Computed values

VF4 in P21/c | r²SCAN+U+rVV10 | vibrational entropy at 50 K: 9.0 J/(mol K) | vibrational entropy at 100 K: 32.0 J/(mol K) | vibrational entropy at 200 K: 77.0 J/(mol K) | vibrational entropy at 298 K: 113.0 J/(mol K) | vibrational entropy at 600 K: 189.0 J/(mol K) | vibrational entropy at 1000 K: 250.0 J/(mol K); vs experiment: standard entropy = 121.3 J/(mol K) (298.15 K)
Na4VO4(OH) in Pnma | DFT (r2SCAN) | vibrational entropy at 50 K: 19 J/(mol K) | vibrational entropy at 100 K: 69 J/(mol K) | vibrational entropy at 200 K: 169 J/(mol K) | vibrational entropy at 298 K: 248 J/(mol K) | vibrational entropy at 600 K: 410 J/(mol K) | vibrational entropy at 1000 K: 540 J/(mol K)
Tl2CaO2 in R-3m | r²SCAN+rVV10 | vibrational entropy at 50 K: 29.5 J/(mol K) | vibrational entropy at 100 K: 68.0 J/(mol K) | vibrational entropy at 200 K: 128.5 J/(mol K) | vibrational entropy at 298 K: 171.5 J/(mol K) | vibrational entropy at 600 K: 254.0 J/(mol K) | vibrational entropy at 1000 K: 317.0 J/(mol K)
InAlSb2 in P-4m2 | r²SCAN+rVV10 | vibrational entropy at 50 K: 25.6 J/(mol K) | vibrational entropy at 100 K: 61.6 J/(mol K) | vibrational entropy at 200 K: 115.2 J/(mol K) | vibrational entropy at 298 K: 151.6 J/(mol K) | vibrational entropy at 600 K: 219.2 J/(mol K) | vibrational entropy at 1000 K: 269.6 J/(mol K)
Sr2Bi in I4/mmm | r²SCAN+rVV10 | vibrational entropy at 50 K: 31.8 J/(mol K) | vibrational entropy at 100 K: 72.0 J/(mol K) | vibrational entropy at 200 K: 120.6 J/(mol K) | vibrational entropy at 298 K: 149.7 J/(mol K) | vibrational entropy at 600 K: 201.6 J/(mol K) | vibrational entropy at 1000 K: 239.7 J/(mol K)
NaSr3RhO6 in R-3c | DFT (r2SCAN) | vibrational entropy at 50 K: 14 J/(mol K) | vibrational entropy at 100 K: 64 J/(mol K) | vibrational entropy at 200 K: 167 J/(mol K) | vibrational entropy at 298 K: 253 J/(mol K) | vibrational entropy at 600 K: 427 J/(mol K) | vibrational entropy at 1000 K: 562 J/(mol K)
Li3As in P63/mmc | DFT (r2SCAN) | vibrational entropy at 50 K: 6.0 J/(mol K) | vibrational entropy at 100 K: 24.0 J/(mol K) | vibrational entropy at 200 K: 63.2 J/(mol K) | vibrational entropy at 298 K: 94.8 J/(mol K) | vibrational entropy at 600 K: 158.8 J/(mol K) | vibrational entropy at 1000 K: 208.4 J/(mol K)
Nb4VS8 in P63/mmc | DFT (r2SCAN) | vibrational entropy at 50 K: 13 J/(mol K) | vibrational entropy at 100 K: 62 J/(mol K) | vibrational entropy at 200 K: 187 J/(mol K) | vibrational entropy at 298 K: 290 J/(mol K) | vibrational entropy at 600 K: 499 J/(mol K) | vibrational entropy at 1000 K: 662 J/(mol K)
SnSb4Te7 in P-3m1 | r²SCAN+rVV10 | vibrational entropy at 50 K: 116 J/(mol K) | vibrational entropy at 100 K: 274 J/(mol K) | vibrational entropy at 200 K: 466 J/(mol K) | vibrational entropy at 298 K: 583 J/(mol K) | vibrational entropy at 600 K: 791 J/(mol K) | vibrational entropy at 1000 K: 943 J/(mol K); vs experiment: standard entropy = 613 J/(mol K) (powder, 298 K, EMF of concentration cells)
AgCuPS4 in I-4 | DFT (r2SCAN) | vibrational entropy at 50 K: 35.0 J/(mol K) | vibrational entropy at 100 K: 84.0 J/(mol K) | vibrational entropy at 200 K: 163.8 J/(mol K) | vibrational entropy at 298 K: 221.9 J/(mol K) | vibrational entropy at 600 K: 335.3 J/(mol K) | vibrational entropy at 1000 K: 422.8 J/(mol K)
NaTbO2 in I41/amd | DFT (r2SCAN) | vibrational entropy at 50 K: 7.2 J/(mol K) | vibrational entropy at 100 K: 25.2 J/(mol K) | vibrational entropy at 200 K: 63.2 J/(mol K) | vibrational entropy at 298 K: 94.4 J/(mol K) | vibrational entropy at 600 K: 158.0 J/(mol K) | vibrational entropy at 1000 K: 207.6 J/(mol K)
MgZnPdF6 in P-31c | DFT (r2SCAN) | vibrational entropy at 50 K: 12.6 J/(mol K) | vibrational entropy at 100 K: 51.3 J/(mol K) | vibrational entropy at 200 K: 137.7 J/(mol K) | vibrational entropy at 298 K: 208.8 J/(mol K) | vibrational entropy at 600 K: 351.9 J/(mol K) | vibrational entropy at 1000 K: 463.5 J/(mol K)